DFT results

| crystal | space group | case | theory | remark | result | experiment |
|---|---|---|---|---|---|---|
| CsRb$_3$Se$_2$ | Pmc2$_1$ | - | r2SCAN+rVV10 | - | Cv (T = 50 K) 102.6 J/(mol K); Cv (T = 100 K) 134.4 J/(mol K); Cv (T = 200 K) 145.8 J/(mol K); Cv (T = 298 K) 147.6 J/(mol K); Cv (T = 600 K) 149.4 J/(mol K); Cv (T = 1000 K) 149.4 J/(mol K) | - |
| SrSi$_2$B$_2$O$_8$ | Pnma | - | DFT-r2SCAN | - | mean atomic volume V$_{at}$ (T = 300 K) 11.24 Å³/atom; ρ(300 K) 3.33 g/cm^3; static bulk modulus 92 GPa; bulk modulus B at 0 K 93 GPa; bulk modulus B at 300 K 93 GPa; C$_p$(300 K) 187 J/(mol K) | volume 11.08 Å³/atom (diffraction) |
| Pd$_2$AuSb | P4/mmm | - | DFT-r2SCAN | - | energy above the convex hull 106 meV/atom; atomization energy per atom 3.77 eV/atom; electronic density of states at the Fermi level N(E$_F$) 0.36 per eV per atom; bare Sommerfeld coefficient 3.44 mJ/(mol K²); D$_{calc}$ 12.62 g/cm^3; formation energy per atom including spin-orbit coupling -0.219 eV/atom | - |
| Sr$_2$ZrAlO$_6$ | Fm$\bar{3}$m | - | DFT-PBEsol | - | lowest Γ-point phonon frequency excluding acoustic modes (imaginary reported as negative) 47.92 cm⁻¹; isotropically averaged linear thermal expansion coefficient (TEC) at 300 K 7.959 ×10⁻⁶ K⁻¹; average Grüneisen parameter at 300 K 1.410; C$_P$(T = 300 K) 207.0 J/(mol K); S_298.15 231.1 J/(mol K) | - |
| Hf$_3$TiP$_4$ | P3m1 | - | PBEsol+DMFT | - | electronic specific heat coefficient 5.416 mJ/(mol K²) | - |
| infinite-layer CaCuO$_2$ | - | ε_[100] = +1%, uniaxial | PBEsol+DMFT | - | electronic specific heat coefficient 3.920 mJ/(mol K²) | - |
| Y2FeGa8 | P4/mmm | - | DFT-r2SCAN | - | energy above the convex hull 30 meV/atom; atomization energy per atom 3.67 eV/atom; electronic density of states at the Fermi level N(E$_F$) 0.33 per eV per atom; bare Sommerfeld coefficient 8.6 mJ/(mol K²); D$_{calc}$ 6.63 g/cm^3 | - |
| MgNiP | P4/nmm | - | DFT-PBEsol | - | lowest Γ-point phonon frequency excluding acoustic modes (imaginary reported as negative) 136.4 cm⁻¹; isotropically averaged linear thermal expansion coefficient (TEC) at 300 K 14.23 ×10⁻⁶ K⁻¹; CTE perpendicular to c at 300 K 15.78 ×10⁻⁶ K⁻¹; linear thermal expansion coefficient parallel to the c axis at 300 K 11.12 ×10⁻⁶ K⁻¹; average Grüneisen parameter at 300 K 1.788; C$_P$(T = 300 K) 69.87 J/(mol K) | - |
| Ni$_{0.83}$B$_{0.17}$ metallic glass | - | - | DFT-r2SCAN | a learned potential made the glass | phonon contribution to the entropy at 300 K 3.15 k_B per atom; zero-point energy (ZPE) 46.5 meV/atom | - |
| Cr$_2$Mn$_4$Zn$_3$C$_3$ | C2/c | - | DFT-r2SCAN | - | energy above the convex hull 45 meV/atom; atomization energy per atom 3.97 eV/atom; electronic density of states at the Fermi level N(E$_F$) 0.25 per eV per atom; bare Sommerfeld coefficient 7.1 mJ/(mol K²); D$_{calc}$ 6.75 g/cm^3 | - |
| Ca$_2$MnAs$_2$ | Ibam | - | DFT-r2SCAN | - | Cv (T = 50 K) 36.5 J/(mol K); Cv (T = 100 K) 82.0 J/(mol K); Cv (T = 200 K) 111.0 J/(mol K); Cv (T = 298 K) 118.0 J/(mol K); Cv (T = 600 K) 123.0 J/(mol K); Cv (T = 1000 K) 124.0 J/(mol K) | - |
| BaMoO$_3$ | C222$_1$ | - | r2SCAN+U | - | vibrational contribution to the entropy at 50 K 14.5 J/(mol K); vibrational contribution to the entropy at 100 K 40.5 J/(mol K); vibrational contribution to the entropy at 200 K 88.0 J/(mol K); vibrational contribution to the entropy at 298 K 125.5 J/(mol K); vibrational contribution to the entropy at 600 K 203.5 J/(mol K); vibrational contribution to the entropy at 1000 K 265.0 J/(mol K) | BaMoO3 (Pm-3m): standard entropy 33.7 cal/(mol K) (298 K) |